DFT results

Within PBEsol+DMFT, NbWS3Se (space group P21/m) is found to have an electronic specific-heat coefficient γ of 5.970 mJ/(mol K²). Fe₂CaC₂ (space group Fddd, orthorhombic) was studied in PBEsol+DMFT, where its electronic specific-heat coefficient γ equals 4.825 mJ/(mol K²). L10 PtV ((100) in-plane biaxial strain of +3%) was studied in PBEsol+DMFT, where its electronic specific-heat coefficient γ equals 5.100 mJ/(mol K²). Co₅W (space group Amm2, orthorhombic) was studied in PBEsol+DMFT, where its electronic specific-heat coefficient γ equals 50.058 mJ/(mol K²). Within PBEsol+DMFT, Ir₃CoGe₂ (space group P6̄m2, hexagonal) is found to have an electronic specific-heat coefficient γ of 11.808 mJ/(mol K²). Within PBEsol+DMFT, a slab cut parallel to the (101̄0) plane of FeB₂ (about 10 Å thick, with manganese in place of the outermost iron) is found to have an electronic specific-heat coefficient γ of 6.504 mJ/(mol K²). FePdSe4 (space group P21/c) was studied in PBEsol+DMFT, where its electronic specific-heat coefficient γ equals 15.240 mJ/(mol K²). A (010)-oriented surface of PdNb₃ (space group Cmmm, orthorhombic) (4.4 Å thick film) was studied in PBEsol+DMFT, where its electronic specific-heat coefficient γ equals 14.088 mJ/(mol K²). PtCo₂Hf₂ (space group P4/mbm, tetragonal) was studied in PBEsol+DMFT, where its electronic specific-heat coefficient γ equals 21.375 mJ/(mol K²). TiLiSe₂ (space group P3̄m1, trigonal) (at a pressure of 4 GPa) was studied in PBEsol+DMFT, where its electronic specific-heat coefficient γ equals 7.412 mJ/(mol K²). Within PBEsol+DMFT, Ga₃AlRu₄Mn₄Nb₄ (space group P4̄3m, cubic) is found to have an electronic specific-heat coefficient γ of 98.78 mJ/(mol K²). Rh₂YP₂ (space group P4/nmm, tetragonal) (+2% uniaxial strain parallel to [001]) was studied in PBEsol+DMFT, where its electronic specific-heat coefficient γ equals 5.900 mJ/(mol K²). W₃Mo (space group P2/m, monoclinic) was studied in PBEsol+DMFT, where its electronic specific-heat coefficient γ equals 4.488 mJ/(mol K²). In₂GaPdIr₂Ta₃ (space group Amm2, orthorhombic) was studied in PBEsol+DMFT, where its electronic specific-heat coefficient γ equals 9.225 mJ/(mol K²). BaCuO2 (space group P4/mmm) was studied in PBEsol+DMFT, where its electronic specific-heat coefficient γ equals 1.984 mJ/(mol K²). Experiment gives RuO2 (P42/mnm) a Sommerfeld coefficient of 5.13 mJ/(mol K²) (from 1.1 to 10 K, from the heat capacity, on a single crystal). Within PBEsol+DMFT, rutile RuO₂ is found to have an electronic specific-heat coefficient γ of 13.977 mJ/(mol K²). An atomically thin sheet of MoWNbSe₆ (space group Cm, monoclinic) (layer count 1) was studied in PBEsol+DMFT, where its electronic specific-heat coefficient γ equals 17.046 mJ/(mol K²). Sn₄NbTa (space group I422, tetragonal) was studied in PBEsol+DMFT, where its electronic specific-heat coefficient γ equals 9.024 mJ/(mol K²). Within PBEsol+DMFT, NbAl (space group P4/nmm) is found to have an electronic specific-heat coefficient γ of 4.518 mJ/(mol K²). In₂CuCo₂ (space group I4/mmm, tetragonal) (-1.2% uniaxial strain parallel to [100]) was studied in PBEsol+DMFT, where its electronic specific-heat coefficient γ equals 88.30 mJ/(mol K²). Within PBEsol+DMFT, IrRuTiMg (space group F4̄3m, cubic) ((111) in-plane biaxial strain of +1%) is found to have an electronic specific-heat coefficient γ of 7.260 mJ/(mol K²). Within PBEsol+DMFT, InRhFeHf (space group F4̄3m, cubic) is found to have an electronic specific-heat coefficient γ of 2.392 mJ/(mol K²). Within PBEsol+DMFT, Co2PdPt5 (space group I4/mmm) is found to have an electronic specific-heat coefficient γ of 189.92 mJ/(mol K²). WNb2S6 (space group P-6m2) (at 1.5 GPa) was studied in PBEsol+DMFT, where its electronic specific-heat coefficient γ equals 14.931 mJ/(mol K²). Within PBEsol+DMFT, Pd₂CuV (space group I4̄m2, tetragonal) is found to have an electronic specific-heat coefficient γ of 26.964 mJ/(mol K²). A (111)-oriented surface of L12 Rh₃Ta (6.7 Å thick film) was studied in PBEsol+DMFT, where its electronic specific-heat coefficient γ equals 11.732 mJ/(mol K²). Within PBEsol+DMFT, TiVSn2S8 (space group P-3m1) is found to have an electronic specific-heat coefficient γ of 45.24 mJ/(mol K²). Within PBEsol+DMFT, CrSbBi (space group C2/m, monoclinic) (at the lattice parameters of MoSbBi) is found to have an electronic specific-heat coefficient γ of 13.227 mJ/(mol K²). Within PBEsol+DMFT, Ru2Pt7 (space group P-31m) is found to have an electronic specific-heat coefficient γ of 35.811 mJ/(mol K²). Within PBEsol+DMFT, CuSr₂F₈ (space group C2/m, monoclinic) is found to have an electronic specific-heat coefficient γ of 56.22 mJ/(mol K²). Within PBEsol+DMFT, YTi2Co3 (space group P4/mmm) (on the lattice of YHf2Co3) is found to have an electronic specific-heat coefficient γ of 32.808 mJ/(mol K²). Zr₂VSe₆ (space group P3̄1m, trigonal) was studied in PBEsol+DMFT, where its electronic specific-heat coefficient γ equals 47.133 mJ/(mol K²).